cinnabar-type HgO by r2SCAN+rVV10 → dE_g/dP -68.1 meV/GPa, theoretical V(dE_g/dV) 3.13 eV, theoretical rate of change of the minimum vertical gap with the natural logarithm of volume 2.58 eV, bulk modulus B 46.0 GPa; vs experiment: HgO (Pnma): bulk modulus 44 GPa (powder, high-pressure X-ray diffraction)
pseudocubic Si₃P₄ (P4̄3m) by PBE0-1/3 → theoretical bandgap 2.2 eV
orthorhombic ZrAl₂Ge₂ (zirconium aluminum germanide) (Cmcm) by r²SCAN → CIE L* 82, color coordinate a* 0.00, b* (CIELAB color) -2, CIELAB chroma C* 2
monoclinic Ti-Ta-Bi compound TiTaBi₂ (C2/m) by r2SCAN+rVV10 → volumetric mass density 11.94 g/cm3, decomposition energy ΔEd (compound minus competing phases) 119 meV/atom, cohesive energy of the solid 4.62 eV per atom, D(EF) 0.49 per eV per atom